Simulation summary

## orthorhombic lithium tetrafluoroberyllate (Cmcm)
r2SCAN meta-GGA results
calculated band gap Eg: 9.1 eV

## orthorhombic ordered Cs₀.₆Na₀.₄Br (Immm)
r2SCAN+rVV10 results
effective hole mass parallel to b: 1.7 mₑ
effective hole mass parallel to a: 4.4 mₑ
c-axis hole mass mh,c: 7.3 mₑ

## triclinic C₂₄H₂₄FeN₆O₂S₂ (P-1)
r2SCAN+rVV10 results
mh* at 3° from [011]: 46 mₑ

## hexagonal Ti₄N₃S (P6₃/mmc)
r2SCAN meta-GGA results
EFG tensor eigenvalue Vzz for S: 3.99 ×10²¹ V/m²
electric field gradient asymmetry η at the sulfur nucleus: 0.00
absolute value of the nuclear quadrupole coupling constant of sulfur: 6.69 MHz
highest ν_NQR(S): 3.35 MHz

## orthorhombic erbium manganite (Pnma)
r2SCAN+U results
net magnetic moment excluding 4f moments: 4 μB per formula unit
magnetisation excluding the 4f contribution: 0.84 T

## trigonal MgSrAu₂Zn₂ (P-3m1)
r2SCAN meta-GGA results
calculated band gap Eg: 0.0 eV

## Mg2Si2As3P (C2), (100) surface, ending in half a plane of As over MgSi, from the bulk band edges
HSE06 hybrid DFT results
E_vac − E_VBM: 5.8 eV

## epsilon-dititanium nitride
r2SCAN meta-GGA results
heat of formation: -1.5 eV atom⁻¹
lab value: formation enthalpy = -397.4 kJ/mol, or -1.373 eV/atom (handbook value quoted as experimental)